According to r²SCAN+SOC, holes in the valence band of M'-type yttrium orthotantalate has a maximum S²σ/τ at 300 K of 7.2 ×10¹⁰ W/(m K² s), a maximum S²σ/τ at 600 K of 22 ×10¹⁰ W/(m K² s) and a maximum S²σ/τ at 900 K of 34 ×10¹⁰ W/(m K² s).
At the r2SCAN meta-GGA level, mercury(II) tetrathiocyanatocobaltate(II) [I4̄, tetragonal] shows an ab-plane hole mass of 4.7 m0 and a mh* along c of 5.7 m0.
According to r²SCAN+rVV10, Bi₂MnSr [I4/mmm, tetragonal] has a compression modulus of 39 GPa.
According to r2SCAN meta-GGA, BePt₄Pa₂Si₃ [P4̄m2, tetragonal] has a D(EF) of 0.51 per eV per atom.
At the LAK level, Heusler FeCo2Ge [Fm-3m] shows a total magnetic moment per atom of 1.5 μB per atom. In experiments on it, the saturation moment per atom is 1.42 μB (polycrystal, saturation magnetisation at 5 K).
According to r2SCAN meta-GGA, EuAuIn2 [Cmcm] has a calculated band-gap energy (incl. SOC) of 0.00 eV.
At the r²SCAN with the coupling to phonons level, In₃Pd₂Mg [P4̄m2, tetragonal] (spin-orbit: if heavy) shows a r2SCAN electronic specific heat coefficient γ, including any spin-orbit correction of 7.66 mJ/(mol K²).
At the r²SCAN+rVV10 level, HgNaCsSe [P4/nmm, tetragonal] shows a density of states at the Fermi level with spin-orbit coupling of 0.08 per eV per atom.
According to r²SCAN+rVV10, BiLa₃O [Pm3̄m, cubic] has a volume-specific absorption cross-section σ_abs/V of a small sphere in H₂O (400–700 nm) of 23 μm²/μm³ and a volume-specific absorption cross-section σ_abs/V of a small sphere in H₂O (700–1350 nm) of 8.4 μm²/μm³.
At the HSE06 hybrid DFT level, NiTiO3 [R3c] shows an ε∞ of 5.19, a refractive index (RI) of 2.28, a birefringence δ of 0.136, a sub-bandgap reflectance of 0.152 and an electronic dipole polarizability of 7.03 Å³ per formula unit.
According to r²SCAN+rVV10, Sr2CaSnO [P4/mmm] has an elastic shear modulus of 44.0 GPa, a Young's modulus of 104 GPa, a Poisson's ratio of 0.18, a density of 4.59 g/cm³, a bulk modulus (K) of 53.9 GPa and a Ranganathan–Ostoja-Starzewski anisotropy index of 0.15.
According to r2SCAN meta-GGA, FeCrB₂ [Amm2, orthorhombic] has an elastic stiffness C11 of 520 GPa, an elastic stiffness C12 of 169 GPa, an elastic stiffness C13 of 149 GPa, an elastic stiffness C22 of 484 GPa, an elastic stiffness C23 of 170 GPa and an elastic stiffness C33 of 578 GPa.
At the r2SCAN meta-GGA level, IrLaPF [P4/nmm, tetragonal] shows an electric field gradient (EFG) Vzz at lanthanum nuclei of -5.84 ×10²¹ V/m², an asymmetry parameter η of the La EFG tensor of 0.00, a magnitude of CQ(La) of 29.1 MHz, a highest La NQR frequency of 6.24 MHz, an electric field gradient (EFG) Vzz at phosphorus nuclei of -4.43 ×10²¹ V/m² and an asymmetry parameter η of the P EFG tensor of 0.00.
At the r2SCAN meta-GGA level, Ca3CoN3 [Cmcm] (remark: Some of its fitted couplings may be false, so none of these values can be relied on) shows a θCW of -28 K.
At the r2SCAN meta-GGA level, Ru₂PuYb [R3̄m, rhombohedral] shows a spontaneous magnetization of 0.48 T and a spin polarization P at the Fermi energy of 68 %.
At the r²SCAN with HSE06 band edges level, Sr on Ba's site in Ba2Sn [Pnma] (site 4c at 0.15 0.25 0.58, in the growth that favours it most) shows a formation energy (charge 0, Fermi level at VBM) of -0.02 eV.
According to r2SCAN meta-GGA, TaB on top of 4H-SiC(0001) has an interfacial energy γ of 2.88 J/m^2.
According to revTPSS, ammonium chloride [P4̄3m, cubic] has a compression modulus of 23 GPa. Measurements on NH4Cl (solid, Pm-3m) find a bulk modulus of 17.8 GPa (293 K, cubic, from single-crystal elastic constants).
At the r²SCAN+SOC level, Al₂GeSe [I4̄2d, tetragonal] shows an intrinsic thermopower at 900 K with a scattering rate proportional to the density of states of -798 μV/K.
According to r2SCAN meta-GGA, InPt₄Ca₂Ge₃ [P4̄m2, tetragonal] has a magnitude of CQ(In) of 154 MHz and a highest In NQR frequency of 25.6 MHz.
At the r²SCAN+rVV10 level, HfPu₂K₃Se₆ [C2/m, monoclinic] shows a site-resolved magnetic moment (Pu) of 5.06 μ_B and a site-resolved magnetic moment (Hf) of 0.14 μ_B.
According to r2SCAN meta-GGA, Bi2MgSnO6 [R3] has a percentage change in lattice constant a for a volume change of 1% of 0.24 and a Δc/c0 in percent at a ΔV/V0 of 1% of 0.52.
At the r2SCAN meta-GGA level, Cu₅NiGe₂ [Pbam, orthorhombic] shows a worst-axis ρ0λ of 9.99 ×10⁻¹⁶ Ω m².
According to r²SCAN with HSE06 band edges, cobalt incorporated on the copper sublattice in Cu₂CaS₂ [P3̄m1, trigonal] (in the growth that favours it most) (remark: further charges may be stable) has a formation energy (charge +1, Fermi level at VBM) of 0.06 eV, a formation energy (charge 0, Fermi level at VBM) of 0.86 eV, a formation energy (charge -1, Fermi level at VBM) of 3.37 eV and a formation energy (charge -2, Fermi level at VBM) of 6.32 eV.
At the DD-RSH-CAM level, yttrium incorporated on the cadmium sublattice in greenockite (cadmium(II) sulfide) (remark: further charges may be stable) shows a trap level Et − Ev (+1/0) of 2.79 eV and a trap depth Ec − Et (+1/0) of 0.03 eV.
At the r2SCAN meta-GGA level, SnInAu₂ [Pmmn, orthorhombic] shows a density of states at the Fermi level with spin-orbit coupling of 0.29 per eV per atom.
At the r²SCAN+rVV10 with HSE06 band edges level, TiPtSn(100) [F4̄3m] on top of AgAlSe₂(101) [I4̄2d] shows a VBO (TiPtSn relative to AgAlSe₂) of 0.64 eV and a CBO (TiPtSn relative to AgAlSe₂) of -0.47 eV.
According to r2SCAN meta-GGA, Au₂Sc₅Si₂ [Cmce, orthorhombic] has a formation energy per atom of -0.8 eV/atom.
According to r²SCAN+rVV10, GaS(0001) [P6₃/mmc]/MoTe₂(0001) [P6₃/mmc] has a work of separation of 0.293 J/m^2, a shortest film–substrate distance of 3.92 angstrom and an interfacial dipole energy of -0.0713 eV.
At the r²SCAN with HSE06 band edges level, magnesium incorporated on the gallium sublattice in AlGaO₃ [Pna2₁, orthorhombic] (site 4a at 0.18 0.84 0.19) (remark: further charges may be stable) shows a trap level Et − Ev (0/-1) of 1.77 eV and a trap depth Ec − Et (0/-1) of 3.51 eV.
At the HSE06 hybrid DFT level, LuAgSSe [R-3m] shows an effective mass of electrons of 0.25 m0.
At the DFT (PBEsol) level, BiGa₄Sb₃ [P4̄3m, cubic] (wavelength: 250, thickness: 10) shows a power reflection coefficient at 250 nm of 62 %, a localised surface plasmon Q factor (−ε1/ε2) for 250 nm light of 0.80, a CIE L* of 71, a CIELAB a* of 4, a b* color value (+ yellow, − blue) of -3 and a CIE 1976 a,b chroma of 4.